YBiTe in P4/nmm, No. 129
functional: optB86b-vdW
volume: 29 Å³ per atom

GaSbO3 in R3m
functional: r2SCAN+rVV10
volume: 12 Å³ per atom

yttrium selenide fluoride in Cmcm, No. 63
functional: r2SCAN+D4
volume: 21 Å³ per atom
experimental value: YSeF (Pnma): volume 21.28 Å³/atom (diffraction)

Cu6S5 in R-3, No. 148, spin polarization neglected
functional: r²SCAN
volume: 17 Å³ per atom